{"formula": "Ca5La3As6", "sg": "R3", "xc": "DFT (r2SCAN)", "atomic volume [A^3/atom]": 26.8}
{"formula": "SmCu5Sn", "sg": "Pnma", "xc": "DFT (r2SCAN)", "atomic volume [A^3/atom]": 15.5}
{"formula": "Li2SnTeO6", "sg": "R3", "xc": "hybrid DFT (HSE06)", "atomic volume [A^3/atom]": 10.3, "measured": "Li2SnTeO6 (Pnn2): volume = 10.89 Å³/atom (diffraction)"}
{"formula": "Pt", "sg": "Fm-3m", "case": "at 20 GPa", "xc": "DFT (LDA)", "atomic volume [A^3/atom]": 14.0, "measured": "Pt (Fm-3m) at ambient pressure: volume = 15.09 Å³/atom (diffraction)"}
{"formula": "Ge4Te3I2", "sg": "P-3m1", "xc": "r2SCAN+rVV10", "atomic volume [A^3/atom]": 29.3}
{"formula": "OsO2", "sg": "I4/m", "xc": "DFT (r2SCAN)", "atomic volume [A^3/atom]": 11.4, "measured": "OsO2 (P42/mnm): volume = 10.75 Å³/atom (diffraction)"}
{"formula": "rock salt magnesium sulfide", "sg": "Fm-3m", "xc": "DFT-PBE", "atomic volume [A^3/atom]": 17.9, "measured": "volume = 17.61 Å³/atom (diffraction)"}
{"formula": "CoWN2", "sg": "R3m", "xc": "DFT (r2SCAN)", "atomic volume [A^3/atom]": 9.7}
{"formula": "zinc blende gallium antimonide", "xc": "DFT-PBE", "atomic volume [A^3/atom]": 30.0}
{"formula": "Ce2TiN3", "sg": "Immm", "xc": "DFT-PBE", "atomic volume [A^3/atom]": 14.4}
{"formula": "Cs2PtP2", "sg": "Cmcm", "xc": "DFT-PBE", "atomic volume [A^3/atom]": 33.2}
{"formula": "Li2Al2TeO7", "sg": "R32", "xc": "r2SCAN+rVV10", "atomic volume [A^3/atom]": 12.6}
{"formula": "Li4Ta2S7", "sg": "Cm", "xc": "DFT (r2SCAN)", "atomic volume [A^3/atom]": 19.0}
{"formula": "LaMnSbO", "sg": "P4/nmm", "xc": "DFT (r2SCAN)", "atomic volume [A^3/atom]": 21.7}
{"formula": "B2 RuTi", "sg": "Pm-3m", "xc": "PET-MAD-S 1.6 (machine-learned potential)", "atomic volume [A^3/atom]": 14.5, "measured": "volume = 14.47 Å³/atom (diffraction)"}
{"formula": "perovskite cesium cadmium fluoride", "xc": "hybrid DFT (HSE06)", "atomic volume [A^3/atom]": 18.3}
{"formula": "ordered GaTe0.25Se0.5S0.25", "sg": "P3m1", "case": "under biaxial strain of -3.6% in the (0001) plane", "xc": "RPBE+D3", "atomic volume [A^3/atom]": 24.8}
{"formula": "KVMoO6", "sg": "P-1", "xc": "DFT (r2SCAN)", "atomic volume [A^3/atom]": 14.5}
{"formula": "InAlP2", "sg": "P-4m2", "case": "+2.4% biaxial strain in the (100) plane", "xc": "PET-OMat-S (machine-learned potential)", "atomic volume [A^3/atom]": 24.2}
{"formula": "TiTa3", "sg": "Cmmm", "xc": "PET-OMat-S (machine-learned potential)", "atomic volume [A^3/atom]": 18.0}
{"formula": "AgTaXe2I6", "sg": "Fm-3m", "xc": "hybrid DFT (HSE06)", "atomic volume [A^3/atom]": 41.3}
{"formula": "TaAl3 (tantalum trialuminide)", "sg": "P4/mmm", "xc": "DFT-PBEsol", "atomic volume [A^3/atom]": 16.4, "measured": "TaAl3 (I4/mmm): volume = 15.75 Å³/atom (293 K, diffraction)"}
{"formula": "NaCu4P2", "sg": "P42/mnm", "xc": "DFT (r2SCAN)", "atomic volume [A^3/atom]": 13.8}
{"formula": "InAlN2", "sg": "R3m", "xc": "DFT (r2SCAN)", "atomic volume [A^3/atom]": 12.9}
{"formula": "Mg2Pd5CdPb2", "sg": "P4mm", "xc": "DFT (r2SCAN)", "atomic volume [A^3/atom]": 17.9}
{"formula": "ThPdSn", "sg": "Pnma", "xc": "DFT (r2SCAN)", "atomic volume [A^3/atom]": 23.7}
{"formula": "B1 rubidium iodide", "xc": "DFT-PBE", "atomic volume [A^3/atom]": 52.6, "measured": "volume = 49.47 Å³/atom (diffraction)"}
{"formula": "In4SbAs3", "sg": "P-43m", "xc": "PBE+D3(BJ)", "atomic volume [A^3/atom]": 30.5}
{"formula": "RbMnAs", "sg": "P4/nmm", "xc": "DFT (r2SCAN)", "atomic volume [A^3/atom]": 26.8, "measured": "volume = 26.02 Å³/atom (diffraction)"}
{"formula": "Al", "sg": "Fm-3m", "case": "at 3 GPa", "xc": "DFT-PBEsol", "atomic volume [A^3/atom]": 15.6, "measured": "Al (Fm-3m) at ambient pressure: volume = 16.41 Å³/atom (diffraction)"}
{"formula": "GeSeS", "sg": "Cc", "xc": "hybrid DFT (HSE06)", "atomic volume [A^3/atom]": 26.7}
{"formula": "tetragonal yttrium oxychloride", "sg": "P4/nmm", "xc": "DFT (r2SCAN)", "atomic volume [A^3/atom]": 16.9, "measured": "volume = 16.75 Å³/atom (diffraction)"}